Computed values

Compound & Symmetry & Case & Method & Remark & Result & measured \\
\hline
PtVTe4 & C2/m & - & r²SCAN+rVV10 & - & N_5d(E$_{F}$) of Pt in states/(eV·Pt atom) 0.093; N_3d(E$_{F}$) of V in states/(eV·V atom) 0.76; N_5s(E$_{F}$) of Te in states/(eV·Te atom) 0.005; N_5p(E$_{F}$) of Te in states/(eV·Te atom) 0.34 & - \\
FeV$_{3}$(PO$_{4}$)$_{6}$ & R3 & - & r²SCAN+U shifted to the HSE06 gap & - & refractive index extrapolated to infinite wavelength 2.17; ε$_{inf}$ 4.70; RI at 589 nm 2.47; birefringence Δn at long wavelengths 0.047; birefringence (λ = 589 nm) 0.052; direct absorption onset at α = 1 μm⁻¹ 2.50 eV & - \\
Hf$_{6}$FeSe$_{2}$ & P31m & Va$_\text{Hf}^{0}$ defect (14-fold site), 27 atoms/cell & r2SCAN & - & largest displacement of a host atom 0.266 angstrom & - \\
SrPdZnGa2 & I-4m2 & - & r2SCAN & - & Ga 4p orbital occupancy per atom 2.7; centroid of the occupied Ga 4p PDOS (E$_{F}$ = 0) -2.52 eV & - \\
Cs$_{3}$NaZn$_{2}$Cl$_{8}$ & P$\bar{3}$m1 & - & r²SCAN+rVV10 & - & Zn quadrupolar coupling constant C$_{Q}$ (absolute value) 10.5 MHz; highest Zn NQR frequency 3.14 MHz & - \\
Ca2CoGe2O7 & P-421m & - & HSE06 & - & magnetization M 0.00 μ_B/atom & - \\
Th$_{2}$ScAl$_{3}$ & P6$_{3}$/mmc & - & r2SCAN & - & lightness (L*) 86; CIELAB a* (+ red, − green) 0.00; CIELAB yellow-blue coordinate b* 0.00; CIELAB chroma 0.00 & - \\
a-Nb$_{0.6}$Si$_{0.4}$O$_{1.97}$N$_{0.22}$ deposited on GaN & - & - & r²SCAN with hybrid band edges & a learned potential made the glass; this method failed a lab check: barrier for electrons & conduction band offset ΔE$_{c}$ (positive if lower in GaN) 1.159 eV & - \\
FeScIrO6 & P-31c & - & r²SCAN+U & - & V$_{zz}$(Fe) 0.66 ×10²¹ V/m²; Fe quadrupolar asymmetry parameter η$_{Q}$ 0.00; V$_{zz}$(Sc) 1.26 ×10²¹ V/m²; Sc quadrupolar asymmetry parameter η$_{Q}$ 0.00; Sc quadrupolar coupling constant C$_{Q}$ (absolute value) 6.70 MHz; highest Sc NQR frequency 1.43 MHz & - \\
CaV2O4 & C2221 & - & r²SCAN+U & - & rms vibrational amplitude of calcium along a single axis at T = 0 K 0.044 angstrom; rms vibrational amplitude of vanadium along a single axis at T = 0 K 0.037 angstrom; rms vibrational amplitude of oxygen along a single axis at T = 0 K 0.052 angstrom & - \\
amorphous O$_{0.6667}$Te$_{0.3333}$ & - & Ge$_\text{Te}$ defect, mean over sites, Fermi level at the valence band's top, against Ge and trigonal Te & r2SCAN & the same calculation in HSE06 failed its lab check; a learned potential made the glass & formation energy of the defect with charge +1 -1.83 eV; formation energy of the defect with charge 0 -1.55 eV; formation energy of the defect with charge -1 0.99 eV; formation energy of the defect with charge -2 2.26 eV & - \\
Bi2FeCrO6 & R3 & wavelength: 193 & HSE06 with independent particles, at long wavelengths & - & long-wavelength refractive index (HSE06-IPA) 2.39; Δn(ω→0) (IPA on HSE06 bands) 0.066 & - \\
Ni$_{2}$Zn$_{3}$Ge (111) & Fd$\bar{3}$m & outermost layer Ni, subsurface 3 Ge & r2SCAN & - & workfunction 4.36 eV & - \\
Cd$_{4}$Se$_{3}$S & Pmn2$_{1}$ & - & r2SCAN & - & computed band-gap energy 1.22 eV & - \\
Li$_{9}$Ge$_{4}$ & Cmcm & - & r2SCAN & - & lightness (L*) 60; CIELAB a* (+ red, − green) 9; CIELAB yellow-blue coordinate b* 0.00; CIELAB chroma 9 & - \\
antifluorite dimagnesium plumbide & - & at 300 kelvin & r2SCAN & - & median heat-carrier MFP 31 nm; median velocity of the phonons responsible for heat conduction 1.8 km s⁻¹; median heat-carrier lifetime 22 ps & - \\
Y3NiIr2In3 & P-62m & - & r2SCAN & - & ħω_p 3.76 eV; RMS Fermi velocity 4.55 ×10⁵ m/s; λ × ρ$_{0}$ 17.6 ×10⁻¹⁶ Ω m²; lowest Drude plasma frequency 2.87 eV; highest plasma frequency ω$_{p}$ in any direction 5.10 eV; product of bulk resistivity and mean free path (ρ$_{0λ}$) along the optimal axis 10.5 ×10⁻¹⁶ Ω m² & - \\
Ca2ZnO3 & P-3m1 & - & PBEsol & doubtful: two programs disagree under PBEsol & signed birefringence (n$_{ε}$ − n$_{ω}$) -0.047 & - \\
La2YScSe6 & P21/c & at 300 K & r²SCAN+rVV10 & - & third-order force as a percentage of the second-order force for classical thermal displacements 19; four-phonon percentage of the total scattering rate of heat-carrying phonons 14; percentage contribution of tunneling to thermal conductivity 18 & - \\
CaTa$_{2}$O(P$_{4}$O$_{13}$)(P$_{2}$O$_{7}$) & C2/m & Va$_\text{Ca}$ defect, growth conditions giving the lowest defect formation energy & r²SCAN with HSE06 band edges & further charges may be stable & defect formation enthalpy with the Fermi energy at midgap 3.38 eV & - \\
LaYRhGa & Amm2 & - & r2SCAN & - & shear elastic modulus 25.5 GPa; Young's modulus 68.4 GPa; Poisson coefficient 0.34; crystal density 6.85 g/cm3; bulk modulus (K) 71.1 GPa; universal elastic anisotropy index 0.55 & - \\
Sn$_{2}$Pb$_{2}$S$_{2}$TeSe & Pm & +2.4% axial strain in the [100] direction & rVV10 & - & E$_{strain}$ 1.117 meV per atom; uniaxial stress (+ tensile, − compressive) 0.485 GPa & - \\
Cs$_{2}$TlVF$_{6}$ & R$\bar{3}$m & - & r²SCAN+U & - & shortest V–F bond length 1.95 angstrom; shortest Tl–F bond length 2.67 angstrom; shortest Cs–F bond length 3.27 angstrom & - \\
SrGaZr2N4 & Cmcm & - & r2SCAN & - & V/N 13.3 A^3/atom & - \\
FeGa$_{3}$ (iron trigallide) & P4$_{2}$/mnm & - & r²SCAN+rVV10 & - & longitudinal sound velocity 5.60 km s⁻¹; v$_{T}$ 3.28 km s⁻¹; θ$_{D}$ 433 K & Debye temperature = 382 K (single crystal, calorimetric, T^3 term of heat capacity below 3 K) \\
Y3Ni2Zn4 & C2/m & - & r2SCAN & - & shear elastic modulus 23.4 GPa; Young's modulus 64.0 GPa; Poisson coefficient 0.37; crystal density 6.32 g/cm3; bulk modulus (K) 74.6 GPa; universal elastic anisotropy index 0.44 & - \\
HfMoMn & Imma & - & r2SCAN & - & computed band-gap energy 0.00 eV & - \\
Nb$_{2}$MnPd & P4/mmm & - & r2SCAN & - & reflectivity (450 nm) 58 %; reflectivity (550 nm) 60 %; reflectivity (633 nm) 63 %; reflectivity (650 nm) 64 % & - \\
MgCdZn$_{2}$Te$_{4}$ & I$\bar{4}$2m & Al$_\text{Mg}$ defect & r²SCAN+rVV10 with HSE06 band edges & - & (+/0) donor level above the valence band 2.22 eV; (+/0) donor level below the conduction band 0.02 eV & - \\
Lu2MgGe2 & P4/mbm & - & r2SCAN & - & ΔH$_{f}$ -0.79 eV atom⁻¹ & - \\
BaOsAsO$_{6}$ & P312 & - & r2SCAN & not the ground state; doubtful: two programs disagree under PBEsol & magnetization M 0.33 μ_B/atom & - \\
Nb(110) on top of Al-terminated LiAlO$_{2}$(101) (γ-LiAlO2 type) & - & - & r²SCAN+rVV10 & - & equilibrium interfacial distance d$_{0}$ 1.79 angstrom & - \\